DFT results

Compound	Symmetry	Case	Functional	Remark	Result	observed
Ti4Mn3Ir	Pmmm	-	DFT (r2SCAN)	-	modulus of rigidity (G) 79.7 GPa; Young modulus 203 GPa; negative ratio of transverse to axial strain 0.27; theoretical density 8.29 g/cm^3; K 149 GPa; universal anisotropic index 0.19	-
BiInF6	R-3	-	DFT-PBEsol	-	theoretical density 4.929 g/cm^3; average nearest-neighbor distance 2.105 angstrom	-
BaSrSi	Pnma	at 300 K	DFT (r2SCAN)	-	a-axis lattice thermal conductivity of a single 100 nm grain 0.87 W m⁻¹ K⁻¹; single-grain lattice thermal conductivity κ_l (b axis, 100 nm grain) 1.1 W m⁻¹ K⁻¹; intragrain lattice thermal conductivity along c for a grain size of 100 nm 0.96 W m⁻¹ K⁻¹	-
MgZn3S4	I-42m	Mg-site vacancy	r2SCAN with HSE06 band edges	further charges may be stable	E_ZPL (electron capture, initial charge -1) 2.03 eV; Franck–Condon relaxation energy on electron trapping by the -1 charge state 0.46 eV; ⟨ħω⟩ (e⁻ capture, initial q = -1) 25 meV; lower bound on the HR factor for electron capture at charge -1 18.4; classical barrier for nonradiative electron capture in the -1 charge state 1.36 eV; luminescence peak if a centre of charge -1 captures an electron radiatively 1.58 eV	-
Ta4CoSi	I422	-	MGGAC	-	DOS within ~0.4 eV of E_F 0.789 states/eV per atom	-
Li2WO4-IV	-	-	DFT (r2SCAN)	-	atomic volume 10 Å^3/atom	volume 10.36 Å³/atom (diffraction)
In3Al2Sb5	C2/m	-	DFT (r2SCAN)	-	atomic volume 26 Å^3/atom	-
Cu4Zn	C2/m	-	DFT (r2SCAN)	-	product of resistivity and electron mean free path along the least favourable axis 7.57 ×10⁻¹⁶ Ω m²	-
CaIr2SiGe	P4/nmm	neutral antisite Ge on the Si sublattice, 30-atom host supercell	DFT (r2SCAN)	-	average outward movement of the atoms coordinating the defect site 0.050 angstrom; largest host-atom relaxation distance 0.115 angstrom	-
NaGaO2	R-3m	under biaxial strain of +3% in the (0001) plane	DFT (r2SCAN)	-	a 3.067 angstrom; cell parameter along the c axis 15.73 angstrom; theoretical density 4.851 g/cm^3; average nearest-neighbor distance 2.131 angstrom; shortest Na nearest-neighbour distance 2.380 angstrom; distance from Na to its farthest first-shell neighbor 2.380 angstrom	unstrained NaGaO2 (β-NaFeO2 type, Pna21): density 3.91 g/cm³
Sr2LaAu	P4mm	-	DFT (r2SCAN)	-	asymmetry parameter of the electric field gradient at La 0.00	-
Ti3AlN (100)/ZrSiO4 (110) stack	-	-	r2SCAN+rVV10	this method failed a lab check: work of separation	work of separation 1.54 J m⁻²	-
amorphous BiO (atomic ratio Bi:O = 40:60)	-	-	r2SCAN+rVV10	a learned potential made the glass	specific heat capacity in the harmonic approximation at 100 K 0.128 J/(g K); specific heat capacity in the harmonic approximation at 150 K 0.167 J/(g K); specific heat capacity in the harmonic approximation at 200 K 0.195 J/(g K); specific heat capacity in the harmonic approximation at 250 K 0.214 J/(g K); specific heat capacity in the harmonic approximation at 300 K 0.227 J/(g K); specific heat capacity in the harmonic approximation at 400 K 0.242 J/(g K)	-
Y2HfS5	Pnma	-	DFT (r2SCAN)	-	E_f -2.2 eV/atom	-
Rh2CuAl8	C2/m	-	r2SCAN+SOC	-	atomic volume 15 Å^3/atom	-
Sc2InTe	P63/mmc	-	r2SCAN+rVV10	with most of the surface rearranged	particle elongation (Gibbs–Wulff construction) 1.47; equilibrium crystal shape (ECS) flatness 1; mean specific surface energy of the Wulff polyhedron 0.825 J m⁻²; formation energy of a 5-nanometer particle -0.647 eV/atom; sphericity Ψ of the equilibrium particle shape 0.93	-
AlSb0.255P0.745	F-43m	random alloy	r2SCAN+rVV10	-	mean nearest-neighbour Al–Sb distance 2.60 angstrom; mean nearest-neighbour Al–P distance 2.39 angstrom	-
Pt3Ag	Pmm2	-	DFT (r2SCAN)	-	atomic volume 16 Å^3/atom	Pt3Ag (Pm-3m): volume 14.83 Å³/atom (diffraction)
Zn2VSe4	I-4	-	DFT (r2SCAN)	-	a 5.575 angstrom; cell parameter along the c axis 10.93 angstrom; theoretical density 4.865 g/cm^3; average nearest-neighbor distance 2.383 angstrom; shortest V nearest-neighbour distance 2.353 angstrom; distance from V to its farthest first-shell neighbor 2.353 angstrom	-
NbVSi4	P2	-	DFT (r2SCAN)	-	calculated energy band gap 0.0 eV	-
CuInTe2	I-42d	-	hybrid DFT (HSE06)	-	calculated E_g^dir 1.03 eV; calculated band gap including spin-orbit coupling 0.78 eV; theoretical density 5.89 g/cm^3; energy relative to the most stable decomposition products -65 meV atom⁻¹	band gap 0.95 eV (chalcopyrite, 298 K), band gap 1.06 eV, density 6.1 g/cm³ (chalcopyrite)
Tl2Ca3Br8	C2/m	-	r2SCAN+rVV10 shifted to the HSE06 gap	-	n (E ∥ b, λ = 589 nm) 1.87; RI at 589 nm (7° from the c axis) 1.87; refractive index at 589 nm nearly normal to the bc plane 1.91	-
Cs3Tl(SeO4)2	P-3m1	-	DFT (r2SCAN)	-	electric field gradient V_zz at Tl 0.45 ×10²¹ V/m²; asymmetry parameter of the electric field gradient at Tl 0.00; electric field gradient V_zz at Se -2.50 ×10²¹ V/m²; asymmetry parameter of the electric field gradient at Se 0.00	-
Ag2GaBO4	I-4	Si on B's site, in equilibrium with the phases into which the crystal would decompose	r2SCAN with HSE06 band edges	further charges may be stable	formation energy E_f of the defect with charge +1 for a Fermi level at the top of the valence band -0.94 eV; formation energy E_f of the defect with charge 0 for a Fermi level at the top of the valence band 1.10 eV	-
YSc3Al4Pb4	Cm	-	hybrid DFT (HSE06)	-	E_f -0.3 eV/atom	-
pre-perovskite PbTiO3	I4/m	interstitial O, in the growth that favours it most	r2SCAN with HSE06 band edges	further charges may be stable	formation energy E_f of the defect with charge 0 for a Fermi level at the top of the valence band 1.60 eV; formation energy E_f of the defect with charge -2 for a Fermi level at the top of the valence band 5.15 eV	-
Sr3Rh4Ga4	I-43m	-	DFT (r2SCAN)	-	E_f -0.7 eV/atom	-
RbMnPuO6	P312	-	DFT (r2SCAN)	-	J_s 0.32 T	-
ZrNiRuZn	Pmmm	-	DFT (r2SCAN)	-	abs(C_Q) for Ni 11.7 MHz; Ni NQR frequency ν_NQR (highest line) 6.46 MHz; electric field gradient V_zz at Ru -9.71 ×10²¹ V/m²; asymmetry parameter of the electric field gradient at Ru 0.38; abs(C_Q) for Ru 108 MHz; Ru NQR frequency ν_NQR (highest line) 31.5 MHz	-
zinc blende ZnS	-	-	PBEsol on HSE06 bands + spin-orbit coupling	-	directionally averaged electron mobility at 300 K 440.6 cm²/Vs; electron mobility μ_e in the loading direction at T = 300 K 440.6 cm²/Vs; μ_n (⊥ stress, avg., 300 K) 440.6 cm²/Vs; directionally averaged hole mobility at 300 K 44.21 cm²/Vs; μ_h along the stress axis at 300 K 44.21 cm²/Vs; mean hole mobility transverse to the applied stress at 300 K 44.21 cm²/Vs	electron mobility 180 cm²/(V s) (sphalerite, 298 K), hole mobility 0.001 m²/(V s) (cubic, 298 K)
Ca3Cu2Zn2P4	P-3m1	-	DFT (r2SCAN)	-	conduction-band effective mass parallel to the ab plane 0.72 mₑ; electron effective mass along [001] 0.74 mₑ	-
Ti2AlN	R-3m	-	DFT (r2SCAN)	-	abs(C_Q) for Al 16.4 MHz; Al NQR frequency ν_NQR (highest line) 4.91 MHz; electric field gradient V_zz at N 0.30 ×10²¹ V/m²; asymmetry parameter of the electric field gradient at N 0.00; abs(C_Q) for N 0.147 MHz; N NQR frequency ν_NQR (highest line) 0.110 MHz	-